Computed values

HSE06 gives double perovskite YSr2SbO6 a calculated least direct gap of 5.85 eV, a calculated band gap with spin-orbit coupling of 5.78 eV and a calculated least direct gap with spin-orbit coupling of 5.85 eV.
r²SCAN+rVV10 predicts that CH6CdCl3N3 [Pnma] has a calculated least direct gap of 4.68 eV.
HSE06 gives MoO5P [Pnma] a calculated least direct gap of 2.33 eV.
HSEsol gives Ge3Te2O12 [P21/c] a calculated least direct gap of 4.25 eV, a calculated band gap with spin-orbit coupling of 4.22 eV, a density of 4.91 g/cm³ and an energy above competing phases of 62 meV/atom.
HSE06 predicts that SrNa2GeS4 [R3c] has a calculated least direct gap of 3.85 eV. In the lab, it shows a band gap of 3.8 eV (powder, optical absorption edge).
HSE06 gives La3CBr5 [C2/c] a calculated least direct gap of 3.12 eV and a calculated band gap with spin-orbit coupling of 2.99 eV.
HSE06 gives TaAg3I2F6 [C2/m] a calculated least direct gap of 3.52 eV, a calculated band gap with spin-orbit coupling of 3.46 eV and a calculated least direct gap with spin-orbit coupling of 3.49 eV.
HSE06 predicts that Ca3GeO4Cl2 [Pnma] has a calculated least direct gap of 5.92 eV and a calculated band gap with spin-orbit coupling of 5.92 eV.
r2SCAN gives YMn2Cm2O4NBr2 [P-4m2] a calculated least direct gap of 1.06 eV.
HSE06 gives Nb3LaBa3O12 [R3m] a calculated least direct gap of 4.24 eV and a calculated band gap with spin-orbit coupling of 4.22 eV. As measured, Nb3LaBa3O12 (R-3) has a band gap of 4.07 eV (powder, diffuse reflectance onset).
HSE06 gives potassium tetrabromogallate (KGaBr4) [R3c] a calculated least direct gap of 4.91 eV, a calculated band gap with spin-orbit coupling of 4.76 eV and a calculated least direct gap with spin-orbit coupling of 4.76 eV.
r2SCAN gives K4LiSn2N3 [P21] a calculated least direct gap of 0.59 eV.
HSE06 predicts that magnesium dititanate (MgTi2O5) [C2/c] has a calculated least direct gap of 4.49 eV and a calculated band gap with spin-orbit coupling of 4.35 eV. In experiments on MgTi2O5 (Cmcm), the band gap is 3.6 eV (298 K).
HSE06 predicts that LuTmCs2S4 [P-3m1] (remark: 4f levels left out) has a calculated least direct gap of 3.87 eV.
HSE06 gives Ru2K4OF10 [I4/mmm] a calculated least direct gap of 1.95 eV and a calculated band gap with spin-orbit coupling of 1.91 eV.
r²SCAN+U+rVV10 gives CoHPO3·H2O [Pca21] a calculated least direct gap of 3.54 eV.